* La-Ni-Zn compound LaNi4Zn in No. 216: r2SCAN CIELAB lightness L* 81, colour parameter a* -1, b* 13, chroma in the CIE L*a*b* colour space 13
* V-Co-Pt compound VCo4Pt in No. 191: r2SCAN bare Drude plasma energy 5.06 eV, smallest principal value of unscreened ħω_p 4.30 eV, lowest plasmon frequency 13.84 eV, plasmonic FOM (−Re ε/Im ε) at 633 nm 0.01, αs (opaque sample) 36 %, visible light transmittance of a 10 nm film 14 %
* (102) ordered IrGa0.5Al0.5 surface in No. 123: PBEsol work function 5.08 eV
* cubic CaCsCl3: r2SCAN+D4 unit cell dimension a 5.392 Å [experiment: a = 5.399 Å (cubic perovskite, 260 K, neutron powder diffraction)]
* ordered Sr0.25Ca0.75Pd2 in No. 160: r2SCAN reflectivity at 450 nm 46 %, reflectivity at 550 nm 58 %, reflectivity at 633 nm 63 %, reflectivity at 650 nm 63 %
* Fe-Pt-Ni compound Fe4Pt5Ni in No. 123, P = 6 GPa: PBEsol theoretical band gap Eg 0.00 eV
* La10Sn4N3 (lanthanum tin nitride) in No. 139: r2SCAN orbital-resolved DOS at EF for La 5d (eV⁻¹ per La atom) 0.82, orbital-resolved DOS at EF for La 4f (eV⁻¹ per La atom) 0.13, orbital-resolved DOS at EF for Sn 5s (eV⁻¹ per Sn atom) 0.009, orbital-resolved DOS at EF for Sn 5p (eV⁻¹ per Sn atom) 0.26, orbital-resolved DOS at EF for N 2p (eV⁻¹ per N atom) 0.064
* ordered Mg0.5Cd0.5Te in No. 38, temp. 300 K: r2SCAN+rVV10 a-axis lattice thermal conductivity 4.0 W/(m K), lattice thermal conductivity along the b axis 1.5 W/(m K), lattice thermal conductivity along the c axis 1.5 W/(m K)
* Zr3Ru2Pt in P4/mmm: r2SCAN hyperbolic bandwidth 0.00 eV, average interband ε₂ between 800 and 2500 nm 37
* Ce-Pt-Al compound Ce2Pt3Al5 in No. 36: r2SCAN ρ 8.93 g/cc, decomposition energy (negative if stable) 37 meV atom⁻¹, E_coh per atom 5.32 eV atom⁻¹, N(EF) 0.66 per eV per atom
* CrV2Te3 (chromium vanadium telluride) in No. 63: r2SCAN+rVV10 (remark: the magnetic order is undecided) magnetic moment 0.00 Bohr magnetons per atom
* Sc6CN2S3 in No. 12: r2SCAN distance between the nearest scandium and carbon atoms 2.30 Å, distance between the nearest scandium and nitrogen atoms 2.30 Å, distance between the nearest scandium and sulfur atoms 2.61 Å
* L12 Ir3Nb, Ti-on-Ir substitution, 1 out of 24: MACE-MPA-0 (machine-learned potential) substitutional energy 0.42 eV
* MgNi5As3 (magnesium nickel arsenide) in No. 63: r2SCAN imaginary part of the interband dielectric function at 3 eV 9.2, imaginary part of the interband dielectric function at 5 eV 7.4
* Hf-In compound HfIn in No. 123: r2SCAN total DOS at the Fermi energy calculated with SOC 0.54 per eV per atom
* RbLu(SO4)2 in P2/c: r2SCAN r.m.s. amplitude of vibration of sulfur parallel to the a axis at 298 K 0.083 Å, S rms displacement from equilibrium along b, ⟨u_b²⟩^(1/2), at 298 K 0.079 Å, rms vibrational amplitude of sulfur in the c direction at 298 K 0.093 Å, r.m.s. amplitude of vibration of oxygen parallel to the a axis at 298 K 0.110 Å, O rms displacement from equilibrium along b, ⟨u_b²⟩^(1/2), at 298 K 0.110 Å, rms vibrational amplitude of oxygen in the c direction at 298 K 0.119 Å
* Ho-211 (CuHo2BaO5): r2SCAN m*h,a 9.8 mₑ, mh* along b 17 mₑ, effective hole mass along the crystallographic c axis 33 mₑ
* VP (vanadium phosphide) in No. 109: r2SCAN+rVV10 atomic volume 13.1 Å³/atom [experiment: VP (P63/mmc): volume 13.62 Å³/atom (diffraction)]
* Y-Nb-Ni compound YNb2Ni9 in No. 166: r2SCAN ΔEf -0.24 eV atom⁻¹
* Ti3Zn2Ga in P4/mmm, +1.5% biaxial strain in the (001) plane: r2SCAN density of states N(E) averaged over approximately EF ± 0.2 eV 0.906 states/eV per atom, strain energy 2.314 meV atom⁻¹, mean biaxial stress (tension positive) 1.332 GPa
* TiTe2(0001) (P-3m1) grown on CsH(100) (Fm-3m): r2SCAN+rVV10 shortest interatomic distance across the interface 3.90 Å, interfacial dipole 1.79 eV
* Sr-Cd-Au compound Sr2CdAu in No. 38: PBEsol (remark: without LO-TO splitting) maximum zone-center phonon frequency (no LO-TO splitting) 132 cm-1
* Mg3IrO6 (magnesium iridium oxide) in No. 206: r2SCAN ρ 5.62 g/cc, decomposition energy (negative if stable) 40 meV atom⁻¹, E_coh per atom 4.98 eV atom⁻¹
* Pt-Pd-Ni compound PtPd2Ni6 in No. 12: HSE06 magnetic moment 0.76 Bohr magnetons per atom
* Sc4AsS4 in No. 12, +1.5% uniaxial strain parallel to [100]: r2SCAN density of states N(E) averaged over approximately EF ± 0.2 eV 0.266 states/eV per atom, strain energy 1.525 meV atom⁻¹, tension-positive uniaxial stress 1.555 GPa
* TbRu2Si2 in I4/mmm: r2SCAN superconducting Tc at mu* = 0.10 in the absence of 4f moments 0.00 K, superconducting Tc at mu* = 0.16 in the absence of 4f moments 0.00 K
* SbGa3P4 in P3m1: r2SCAN atomic volume 22.7 Å³/atom
* W-Co-Al compound W2Co3Al in No. 123: vdW-DF-C09 theoretical band gap Eg 0.00 eV
* Ti-V-Ni compound TiVNi6 in No. 65: r2SCAN minimum optical phonon frequency ω_min at the Γ point (imaginary modes negative) 136.3 cm-1
* BiSb3Te6 in Cm: r2SCAN with spin–orbit coupling (remark: The undoped crystal's own electrons and holes change the coefficient by 10 μV/K or more up to 10¹⁸ per cm³ at 300 K, up to 10¹⁹ at 600 K and up to 10²⁰ at 900 K, and the second set's often at heavier doping and lower temperature too. Those values hang on the gap, and on giving electrons and holes the same relaxation time. r2SCAN usually makes a gap too narrow. HSE06 gives these bands a gap of 0.12 eV) 300 K undoped thermopower along the axis of third-highest σ 241 μV/K, 600 K undoped thermopower along the axis of third-highest σ 211 μV/K, 900 K undoped thermopower along the axis of third-highest σ 168 μV/K
* CaF2-type CoSi2, W-on-Si substitution, 1 out of 16: rev-vdW-DF2 (remark: doubtful: it includes the strain energy of another functional's geometry) substitutional energy 0.70 eV
* Y-Ni-Al compound YNiAl2 in No. 63: r2SCAN CIELAB lightness L* 78, colour parameter a* -2, b* 3, chroma in the CIE L*a*b* colour space 4